First-principles data

crystal & space group & system & experiment & functional & remark & result \\
\hline
α-yttrium & - & - & bulk modulus = 41 GPa (hcp) & r2SCAN0 & - & B_0 45 GPa \\
zirconium tin sulfide ZrSnS3 & Pnma & Nb replacing Zr (NbZr) & - & r2SCAN+rVV10 with HSE06 band edges & - & zero-phonon line energy E_ZPL for capture of a hole by the defect with charge 0 0.89 eV; Franck–Condon shift for hole capture at charge 0 0.27 eV; ⟨ħω⟩ (h⁺ capture, initial q = 0) 30 meV; lower-bound estimate of the Huang–Rhys parameter S for hole trapping in charge state 0 8.8; classical barrier ΔE_b for non-radiative hole capture in the 0 charge state 0.37 eV; peak emission energy E_em for hole capture at charge 0 (if radiative) 0.62 eV \\
Rb2In2(Te4O10)(TeO3)2 & P-1 & native O interstitial (O_{i}), optimal growth conditions for forming the defect & - & r2SCAN with HSE06 band edges & further charges may be stable & formation energy in the +1 charge state with the Fermi level at the valence band maximum 1.53 eV; formation energy in the 0 charge state with the Fermi level at the valence band maximum 2.40 eV; formation energy in the -1 charge state with the Fermi level at the valence band maximum 3.91 eV; formation energy in the -2 charge state with the Fermi level at the valence band maximum 6.40 eV \\
europium iron hydride Eu2FeH6 & Fm-3m & (001) biaxial strain, ε = +0.5% & - & DFT-PBEsol & - & cell volume per atom 10 Å³ per atom \\
Zr2FePd intermetallic & P4/mmm & - & - & DFT-r2SCAN & - & formation energy per atom -0.4 eV per atom \\
zirconium tin boride Zr5Sn3B & P6_3/mcm & - & - & PBEsol + SOC & - & ρ(300 K) 63 micro-ohm cm \\
ReSTe & F-43m & +3% uniaxial strain along [110] & - & SCAN0 & - & calculated bandgap 1.0 eV \\
malayaite (CaSnSiO5) & - & - & volume = 12.16 Å³/atom (diffraction) & DFT-PBEsol & - & cell volume per atom 12 Å³ per atom \\
Nb4W3Mo2 intermetallic & P-3m1 & (10-10) face, 11.7 Å thick & - & DFT-PBEsol & doubtful & near-Fermi-level density of states (DOS, window half-width ≈ 0.2 eV) 0.777 states/eV per atom \\
VPt & P4/mmm & (001) surface, ending in half a plane of Pt over V & - & DFT-r2SCAN & - & work function φ 4.5 eV \\
C4H5CdN2O4P & P21/c & - & - & r2SCAN+rVV10 & - & stiffness matrix element C46 0.1 GPa \\
Ba2Zn4Ga3Al & P-4m2 & - & - & DFT-r2SCAN & - & colour parameter L* 78; a* (CIELAB colour) -1; CIELAB b* (+ yellow, − blue) -2; C* 2 \\
Sc6AsP2Sb3 & C2/m & neutral O interstitial, 36-atom cell, from the pure elements & - & DFT-HSE06 & doubtful: it includes the strain energy of another functional's geometry & E_form -1.6 eV \\
ZnTiSb(PO4)3 & R3c & - & - & DFT-r2SCAN & - & number of electrons in occupied 5p states per Sb atom 1.4; occupied Sb 5p band centre relative to the VBM -5.43 eV; number of electrons in occupied 3p states per P atom 1.0; occupied P 3p band centre relative to the VBM -6.51 eV; number of electrons in occupied 2p states per O atom 5.0; occupied O 2p band centre relative to the VBM -4.34 eV \\
sodium aluminum selenide NaAlSe2 & I4/mcm & - & - & the study of doping limits (r2SCAN+rVV10, against HSE06's band edges) & - & n-type doping limit below the CBM 1.26 eV \\
ZnAl2GeN4 & Pmn2_1 & - & - & DFT-r2SCAN & - & B_0 199 GPa \\
In4GaB2P7 & Imm2 & (010) biaxial strain, ε = +1% & - & HSE12 & - & photon energy at which the absorption coefficient reaches 10 μm⁻¹ 2.908 eV; optical reflectance for 589 nm light 29.72 %; n(589 nm) 3.395; imaginary part of the refractive index at 589 nm 0.079; n(193 nm) 2.144; imaginary part of the refractive index at 193 nm 3.037 \\
cesium thallium cadmium chloride Cs3Tl3CdCl8 & R-3m & - & - & DFT-HSE06 & - & calculated bandgap 4.6 eV \\
MnOs4Ga & P-3m1 & - & - & DFT-r2SCAN & - & cell volume per atom 14 Å³ per atom \\
Y2AuGa3 intermetallic & P3m1 & - & - & DFT-r2SCAN & - & ħω_p (intraband, unscreened) 2.36 eV; minimum principal-axis bare plasma energy ħω_p,min 1.44 eV; ħω of the lowest plasmon 13.50 eV; solar absorptance of an opaque sample 45 %; luminous transmittance T_lum for a 10 nm thin film 15 %; width of the hyperbolic frequency range 0.02 eV \\
CaNi3 & R-3m & (01-12) surface & - & DFT-r2SCAN & - & work function φ 3.5 eV \\
barium yttrium ruthenium oxide Ba3YRu2O9 & P-3m1 & - & - & DFT-r2SCAN & - & N_5d(E_F) of Ba in states/(eV·Ba atom) 0.029; N_4d(E_F) of Y in states/(eV·Y atom) 0.073; N_4d(E_F) of Ru in states/(eV·Ru atom) 0.90; N_2p(E_F) of O in states/(eV·O atom) 0.080 \\
Th3P2N2 & R-3m & - & - & r2SCAN, Reuss's bound at 300 K & - & r2SCAN Reuss-averaged bulk modulus at 300 K 112.0 GPa \\
ordered Hf0.5Zr0.5O2 & Pc & Ti–F defect pair (TiHf–FO), ordered alloy structure & - & DFT-HSE06 & - & (2+/1+) level relative to the valence band maximum 0.54 eV; (2+/1+) level's depth below the conduction band minimum 5.05 eV; (1+/0) level relative to the valence band maximum 3.36 eV; (1+/0) level's depth below the conduction band minimum 2.22 eV; (0/1−) level relative to the valence band maximum 4.82 eV; (0/1−) level's depth below the conduction band minimum 0.77 eV \\